Simulation summary

- chalcopyrite zinc silicon phosphide: DFT (r2SCAN) E_form -0.40 eV atom⁻¹; vs expt.: formation enthalpy -123.9 kJ/mol
- Sr2ZnBiP (space group P21/m): r2SCAN+rVV10 shifted to the HSE06 gap refractive index along the b axis at 589 nm 4.30, index of refraction at 589 nm for light polarized 8° from the c-axis 3.74, n(589 nm) nearly ⊥ bc 4.25
- orthorhombic V2Co3Ir3 (space group Pmmm): DFT (r2SCAN) V 3d partial density of states at the Fermi level per eV per V atom 0.44, Co 3d partial density of states at the Fermi level per eV per Co atom 0.53, Ir 5d partial density of states at the Fermi level per eV per Ir atom 0.33
- ZnAl2GeN4 (space group I-42m): DFT (r2SCAN) G-modulus 117 GPa, modulus of elasticity in tension 294 GPa, Poisson ratio (ν) 0.26, crystal density 4.74 g/cm^3, bulk modulus of elasticity 200 GPa, universal anisotropy index A^U 1.1
- As2TeSe2 (space group C2/m): HSE06 + SOC thermoelectric power of the undoped crystal along its lowest-resistivity direction at 600 K -684 μV/K, thermoelectric power of the undoped crystal along its lowest-resistivity direction at 900 K -485 μV/K, Seebeck coefficient S of the undoped material at 600 K along the axis of second-highest conductivity -364 μV/K, Seebeck coefficient S of the undoped material at 900 K along the axis of second-highest conductivity -298 μV/K, Seebeck coeff. (intrinsic, 3rd most conductive direction, 600 K) 575 μV/K, Seebeck coeff. (intrinsic, 3rd most conductive direction, 900 K) 215 μV/K
- P-31c Ti6O (0001) grown on P6_3/mmc MoS2 (0001): r2SCAN+rVV10 minimum interfacial distance 2.32 Å, interface dipole potential -0.47 eV
- monoclinic La2Y3Si4 (space group P2_1/c): DFT (r2SCAN) average Bader charge of La 1.33 e, average Bader charge of Y 1.53 e, average Bader charge of Si -1.81 e
- SrLaPd2Sb2 (space group P-3m1): HSE12s lowest zone-center optical phonon frequency (negative if imaginary) 56.30 cm^-1
- Ag (111)/BaO (001) interface: r2SCAN+rVV10 with HSE06 band edges Schottky barrier to the conduction band 2.34 eV
- nickel orthosilicate olivine: DFT (r2SCAN) E_form -1.96 eV atom⁻¹; vs expt.: formation enthalpy -329.4 kcal/mol, or -2.041 eV/atom (298 K, from 800-1100 C equilibria, heat capacity assumed equal to Fe2SiO4, CO/CO2 equilibrium)
- monoclinic Sc6Pt5Ga (space group P2/m): DFT (r2SCAN) Fermi-level density of states g(E_F) in the presence of SOC 0.52 per eV per atom
- tetragonal ordered W0.4Mo0.6 (space group I4/mmm): DFT (r2SCAN) unscreened Drude plasma energy 7.80 eV, minimum unscreened ħω_p over polarizations 7.66 eV, first (lowest) plasmon energy 10.62 eV, absorptance averaged over the solar spectrum in the opaque limit 36 %, luminous transmittance of a 10 nm thick film 16 %, spectral width of the indefinite-permittivity range 0.00 eV
- (01-14) trigonal TiNb2 surface (space group P-3m1): r2SCAN+rVV10 workfunction 4.59 eV
- Pr5GeSi2 (space group I4/mcm): DFT (r2SCAN) average atomic basin volume of praseodymium from Bader analysis 25.4 Å^3, average atomic basin volume of germanium from Bader analysis 35.7 Å^3, average atomic basin volume of silicon from Bader analysis 28.9 Å^3
- Rh3Pt5 (space group P4/mmm): DFT (r2SCAN) Fermi-level density of states g(E_F) in the presence of SOC 1.32 per eV per atom, cohesive energy per atom with spin-orbit coupling (SOC) 5.21 eV atom⁻¹
- monoclinic Ca4PtBi (space group C2/c): DFT (r2SCAN) unscreened Drude plasma energy 2.32 eV, minimum unscreened ħω_p over polarizations 1.93 eV, first (lowest) plasmon energy 10.54 eV, absorptance averaged over the solar spectrum in the opaque limit 54 %, luminous transmittance of a 10 nm thick film 46 %, spectral width of the indefinite-permittivity range 0.00 eV
- rhombohedral AgZr4Se8 (space group R-3m): r2SCAN+rVV10 unscreened Drude plasma energy 2.22 eV, minimum unscreened ħω_p over polarizations 0.91 eV, first (lowest) plasmon energy 0.80 eV, extent of the optically clear region above the plasmon energy 0.58 eV, absorptance averaged over the solar spectrum in the opaque limit 67 %, luminous transmittance of a 10 nm thick film 40 %
- hexagonal Ni2AsTe (space group P-6m2): DFT (r2SCAN) intensity reflection coefficient at 450 nm 46 %, intensity reflection coefficient at 550 nm 65 %, intensity reflection coefficient at 633 nm 68 %, intensity reflection coefficient at 650 nm 69 %
- WNi2 (space group Immm): DFT (PBEsol) bulk resistivity at room temperature 15.2 micro-ohm cm
- 8H-silicon carbide, mobile electrons: HSE06 + SOC Seebeck coefficient at 300 K and a carrier concentration of 1e+18 cm⁻³ -476 μV/K, Seebeck coefficient at 300 K and a carrier concentration of 1e+19 cm⁻³ -282 μV/K, Seebeck coefficient at 300 K and a carrier concentration of 1e+20 cm⁻³ -116 μV/K, Seebeck coefficient at 300 K and a carrier concentration of 1e+21 cm⁻³ -30 μV/K
- zinc-blende gallium arsenide (space group F-43m), nitrogen replacing arsenic paired with sulfur replacing arsenic: hybrid DFT (HSE06) (remark: the host may rearrange around N_As–S_As(-1)) metastable (0/1-) thermodynamic transition level above the valence band edge 1.23 eV, metastable (0/1-) thermodynamic transition level below the conduction band edge 0.12 eV
- tetragonal Th3Si2 (space group P4/mbm): DFT (r2SCAN) calculated E_g 0.00 eV
- rock-salt europium telluride (space group Fm-3m): DFT (PBE) (remark: without LO-TO splitting) highest-frequency Γ mode without LO–TO splitting 109 cm^-1; vs expt.: EuTe (Fm-3m): highest zone-centre phonon 109.5 cm⁻¹ (film, 5 K, far-infrared transmission)
- Mg17IrAl11 (space group Cm): DFT (r2SCAN) resistivity × MFP, worst axis 25.0 ×10⁻¹⁶ Ω m²